First-principles data

## Mn₃InC [Pm3̄m]
r²SCAN results
average linear thermal expansivity at T = 300 K: 10.3 10⁻⁶/K
mean coefficient of linear thermal expansion from 300 to 1000 K: 11.3 10⁻⁶/K
αL (full QHA, 300 K): 10.7 10⁻⁶/K
electronic component αe of the coefficient of thermal expansion: -0.1 10⁻⁶/K
thermodynamic Gruneisen parameter (300 K): 1.28
isochoric temperature derivative of pressure at 300 K: 3.4 MPa/K

## Sc₅Sn₃ [P6₃/mcm]
r²SCAN results
average linear thermal expansivity at T = 300 K: 11.3 10⁻⁶/K
mean coefficient of linear thermal expansion from 300 to 1000 K: 11.9 10⁻⁶/K
αL (full QHA, 300 K): 11.9 10⁻⁶/K
electronic component αe of the coefficient of thermal expansion: 0.2 10⁻⁶/K
thermodynamic Gruneisen parameter (300 K): 1.49
isochoric temperature derivative of pressure at 300 K: 2.5 MPa/K

## thortveitite (scandium disilicate) [C2/m]
r²SCAN results
average linear thermal expansivity at T = 300 K: 2.7 10⁻⁶/K
mean coefficient of linear thermal expansion from 300 to 1000 K: 4.1 10⁻⁶/K
αL (full QHA, 300 K): 2.8 10⁻⁶/K
thermodynamic Gruneisen parameter (300 K): 0.58
isochoric temperature derivative of pressure at 300 K: 1.4 MPa/K
zero-point volume expansion: 0.66 % of volume
experimental value: linear thermal expansion coefficient 5.37 10⁻⁶/K (ceramic, 298 to 1723 K)

## Ag2GeS3 [Cmc21]
r²SCAN results
average linear thermal expansivity at T = 300 K: 6.9 10⁻⁶/K
αL (full QHA, 300 K): 7.2 10⁻⁶/K
thermodynamic Gruneisen parameter (300 K): 0.67
isochoric temperature derivative of pressure at 300 K: 1.1 MPa/K
zero-point volume expansion: 0.52 % of volume
V(300 K): 22.54 Å³/atom
experimental value: volume 22.06 Å³/atom (diffraction)

## Ag₃Mg₂SbO₆ [P3₁12]
r²SCAN results
average linear thermal expansivity at T = 300 K: 8.6 10⁻⁶/K
mean coefficient of linear thermal expansion from 300 to 1000 K: 10.3 10⁻⁶/K
αL (full QHA, 300 K): 9.0 10⁻⁶/K
thermodynamic Gruneisen parameter (300 K): 1.17
isochoric temperature derivative of pressure at 300 K: 2.9 MPa/K
zero-point volume expansion: 0.83 % of volume

## CoNi₃Si₈ [Pm3̄m]
r²SCAN results
average linear thermal expansivity at T = 300 K: 9.1 10⁻⁶/K
mean coefficient of linear thermal expansion from 300 to 1000 K: 10.4 10⁻⁶/K
αL (full QHA, 300 K): 9.5 10⁻⁶/K
electronic component αe of the coefficient of thermal expansion: 0.1 10⁻⁶/K
thermodynamic Gruneisen parameter (300 K): 1.71
isochoric temperature derivative of pressure at 300 K: 4.6 MPa/K

## rutile rhodium dioxide
r²SCAN results
average linear thermal expansivity at T = 300 K: 3.9 10⁻⁶/K
mean coefficient of linear thermal expansion from 300 to 1000 K: 5.3 10⁻⁶/K
αL (full QHA, 300 K): 4.0 10⁻⁶/K
electronic component αe of the coefficient of thermal expansion: -0.2 10⁻⁶/K
thermodynamic Gruneisen parameter (300 K): 1.01
isochoric temperature derivative of pressure at 300 K: 2.9 MPa/K

## α-pentatantalum trisilicide
r²SCAN results
average linear thermal expansivity at T = 300 K: 5.8 10⁻⁶/K
mean coefficient of linear thermal expansion from 300 to 1000 K: 6.3 10⁻⁶/K
αL (full QHA, 300 K): 5.9 10⁻⁶/K
thermodynamic Gruneisen parameter (300 K): 1.68
isochoric temperature derivative of pressure at 300 K: 3.9 MPa/K
zero-point volume expansion: 0.30 % of volume
experimental value: linear thermal expansion coefficient 8 10⁻⁶/K (T2, along c, 293 to 1273 K)

## MgHgSi₂As₄ [I4̄]
r²SCAN results
average linear thermal expansivity at T = 300 K: 6.0 10⁻⁶/K
mean coefficient of linear thermal expansion from 300 to 1000 K: 6.7 10⁻⁶/K
αL (full QHA, 300 K): 6.1 10⁻⁶/K
thermodynamic Gruneisen parameter (300 K): 0.75
isochoric temperature derivative of pressure at 300 K: 1.2 MPa/K
zero-point volume expansion: 0.45 % of volume